DFT results

Crystal, Symmetry, Functional, Atomic volume at 300 K with phonon contributions (PBEsol) [Å³ per atom], observed
Zr3As2, Pnma, "PBEsol, at 300 K with vibrations", 19.76, -
antifluorite dirhodium phosphide, -, "PBEsol, at 300 K with vibrations", 13.85, volume = 13.90 Å³/atom (diffraction)
Nb2BN, Cmcm, "PBEsol, at 300 K with vibrations", 10.94, -
Ta2CrB2, P4/mbm, "PBEsol, at 300 K with vibrations", 11.21, -